Simulation summary

* MgBe$_2$N$_2$ in P-3m1, No. 164: GGA-PBEsol softest optical mode frequency at q = 0 (negative if unstable) 325.5 cm^-1, isotropic average of the lattice thermal conductivity tensor at room temperature 40.67 W/m·K, lattice thermal conductivity κ$_⊥$ (normal to c) at room temperature 47.21 W/m·K, κ$_L$ along the c axis at room temperature 27.58 W/m·K, directionally averaged lattice thermal conductivity at room temperature without isotope scattering 42.67 W/m·K
* zircon lutetium orthovanadate, pressure: 9 GPa: GGA-PBEsol softest optical mode frequency at q = 0 (negative if unstable) -39.35 cm^-1
* rock-salt PbSe in Fm-3m, -2% uniaxial strain along [001]: GGA-PBEsol softest optical mode frequency at q = 0 (negative if unstable) 49.63 cm^-1
* Na2Te in Fm-3m, -2.4% biaxial strain in the (001) plane: GGA-PBEsol softest optical mode frequency at q = 0 (negative if unstable) 143.6 cm^-1, isotropic average of the lattice thermal conductivity tensor at room temperature 4.270 W/m·K, lattice thermal conductivity κ$_⊥$ (normal to c) at room temperature 4.244 W/m·K, κ$_L$ along the c axis at room temperature 4.323 W/m·K, directionally averaged lattice thermal conductivity at room temperature without isotope scattering 4.324 W/m·K
* beryllium in P6$_3$/mmc, No. 194: r2SCAN meta-GGA softest optical mode frequency at q = 0 (negative if unstable) 475.5 cm^-1, ab-plane electron-phonon resistivity at room temperature 2.890 μΩ·cm, phonon-limited electrical resistivity ρ$_c$ at room temperature 3.872 μΩ·cm, mean free path of electrons at room temperature 66.68 nm [experimental value: resistivity = 3.21 μΩ cm (in the basal plane, 293 K, critical evaluation of published data), resistivity = 3.58 μΩ cm (hexagonal, single crystal, along c, 273 K)]
* ordered Sn$_{0.5}$Ge$_{0.5}$S in R-3m, No. 166: MACE-MPA-0 (machine-learned potential) softest optical mode frequency at q = 0 (negative if unstable) -55.97 cm^-1
* Ca$_2$ZnN$_2$ in I4/mmm, No. 139: GGA-PBEsol softest optical mode frequency at q = 0 (negative if unstable) 160.9 cm^-1, isotropic average of the lattice thermal conductivity tensor at room temperature 11.36 W/m·K, lattice thermal conductivity κ$_⊥$ (normal to c) at room temperature 9.962 W/m·K, κ$_L$ along the c axis at room temperature 14.16 W/m·K, directionally averaged lattice thermal conductivity at room temperature without isotope scattering 12.11 W/m·K
* β-Sn in I41/amd: DFT-LDA softest optical mode frequency at q = 0 (negative if unstable) 45.12 cm^-1
* Janus SnSSe in P3m1: PBE+D3(BJ) softest optical mode frequency at q = 0 (negative if unstable) 143.3 cm^-1
* hexagonal germanium dioxide: PET-OMat-S (machine-learned potential) softest optical mode frequency at q = 0 (negative if unstable) 116.3 cm^-1, isotropic average of the lattice thermal conductivity tensor at room temperature 7.164 W/m·K, lattice thermal conductivity κ$_⊥$ (normal to c) at room temperature 5.397 W/m·K, κ$_L$ along the c axis at room temperature 10.70 W/m·K, directionally averaged lattice thermal conductivity at room temperature without isotope scattering 7.248 W/m·K [experimental value: GeO2 (P42/mnm): thermal conductivity = 52.9 W/(m K) (film, 1100 nm, along c, 300 K, time-domain thermoreflectance)]
* half-Heusler TiNiSi: GGA-PBEsol softest optical mode frequency at q = 0 (negative if unstable) 305.5 cm^-1, n$_e$ − n$_o$ 0.000
* ordered Ta$_{0.5}$Nb$_{0.5}$Al in Fm-3m, No. 225: PET-OMat-S (machine-learned potential) softest optical mode frequency at q = 0 (negative if unstable) 64.28 cm^-1